First-principles data

At the optB88-vdW level, Sn$_2$AsPS$_6$ (space group R3) shows a volume per atom of 25.6 Å³ per atom. Measurements on Mg2V2O7 (P-1) find a volume of 12.13 Å³/atom (diffraction). According to PET-OMAD-S (machine-learned potential), Mg$_2$V$_2$O$_7$ (space group C2/m) has a volume per atom of 12.0 Å³ per atom. At the DFT (r2SCAN) level, Cs$_2$Rb$_2$NiPdSe$_4$ (space group Pmm2) shows a volume per atom of 30.5 Å³ per atom. According to DFT (r2SCAN), Pt$_3$Au$_2$In$_8$ (space group Cmmm) has a volume per atom of 21.4 Å³ per atom. According to DFT (r2SCAN), alpha′-Ca(BH$_4$)$_2$ has a volume per atom of 10.1 Å³ per atom. According to DFT (r2SCAN), GdCoGa$_5$ (space group P4/mmm) has a volume per atom of 17.1 Å³ per atom. At the DFT (r2SCAN) level, HfCrAl$_6$ (space group P4/mmm) (parallel spins) (remark: doubtful) shows a volume per atom of 15.8 Å³ per atom. According to r2SCAN+U, Co$_2$Fe$_3$V(PO$_4$)$_6$ (space group P1) has a volume per atom of 12.0 Å³ per atom. At the DFT (r2SCAN) level, Na$_5$Nb$_2$F$_{13}$ (space group C2/m) shows a volume per atom of 12.9 Å³ per atom. At the DFT (r2SCAN) level, Ca$_2$Cu$_4$Ga$_3$Sn (space group P-4m2) shows a volume per atom of 18.3 Å³ per atom. At the PBE0 level, Na$_7$Be$_8$GaCmO$_4$(AsO$_4$)$_7$ (space group C2) shows a volume per atom of 12.4 Å³ per atom. At the r2SCAN+U level, Sc$_3$CrO$_6$ (space group R-3) shows a volume per atom of 11.4 Å³ per atom. At the SevenNet-l3i5 (machine-learned potential) level, NbV$_3$ (space group P4/nmm) shows a volume per atom of 14.4 Å³ per atom. Measurements on SrCaGe (Pnma) find a volume of 30.77 Å³/atom (diffraction). According to r2SCANh, SrCaGe (space group Pnma) has a volume per atom of 30.5 Å³ per atom. According to DFT (r2SCAN), SrAgF$_6$ (space group R-3m) has a volume per atom of 13.4 Å³ per atom. In experiments on GeSe (Pnma), the volume is 22.57 Å³/atom (diffraction). According to optB86b-vdW, GeSe (space group Cmcm) has a volume per atom of 22.8 Å³ per atom. According to r2SCAN+rVV10, Tl3In3GeBr8 (space group R-3m) has a volume per atom of 37.1 Å³ per atom. At the DFT (r2SCAN) level, La$_4$AuZn$_3$ (space group P4/mmm) shows a volume per atom of 26.5 Å³ per atom. According to r2SCAN+rVV10, W$_2$MoSe$_2$S$_4$ (space group P3m1) has a volume per atom of 19.5 Å³ per atom. Measurements on IrSn2 (Fm-3m) find a volume of 21.22 Å³/atom (diffraction). At the hybrid DFT (HSE06) level, IrSn$_2$ (space group I4/mcm) shows a volume per atom of 19.6 Å³ per atom. According to DFT (r2SCAN), K$_2$Se$_2$O$_7$ (space group C2/c) has a volume per atom of 16.4 Å³ per atom. According to r2SCAN+rVV10, Cu$_2$Sn$_3$SiN$_4$ (space group R-3m) has a volume per atom of 14.0 Å³ per atom. At the DFT (r2SCAN) level, In$_4$Al$_2$AsPSb$_4$ (space group C2) (P = 3 GPa) shows a volume per atom of 28.8 Å³ per atom. According to DFT (r2SCAN), CaNF (space group C2/m) has a volume per atom of 13.3 Å³ per atom. According to DFT (r2SCAN), Sc$_9$Ga$_3$O$_2$ (space group P-3m1) has a volume per atom of 17.8 Å³ per atom. At the MS2 level, TaAgGa$_2$ (space group P4/mmm) shows a volume per atom of 15.8 Å³ per atom. According to r2SCAN+rVV10, BaGeP$_2$ (space group I-42d) has a volume per atom of 25.6 Å³ per atom. Experiment gives Sr2Cu3O4Cl2 (I4/mmm) a volume of 17.07 Å³/atom (diffraction). At the DFT (r2SCAN) level, Sr2Cu3O4Cl2 (space group I4/mmm) shows a volume per atom of 17.2 Å³ per atom. At the r2SCAN+rVV10 level, Cs4Te3SeS2 (space group P-1) shows a volume per atom of 38.7 Å³ per atom. At the r2SCAN+rVV10 level, Fr$_2$SnP$_2$ (space group Ibam) shows a volume per atom of 38.1 Å³ per atom. According to r2SCAN+U+rVV10, KHgMn$_2$Cl$_8$ (space group P-1) has a volume per atom of 25.8 Å³ per atom. At the HISS level, V$_3$Cr (space group Immm) (remark: doubtful: it relaxed to a cell whose proportions differ from the given one's by over 8%) shows a volume per atom of 12.4 Å³ per atom.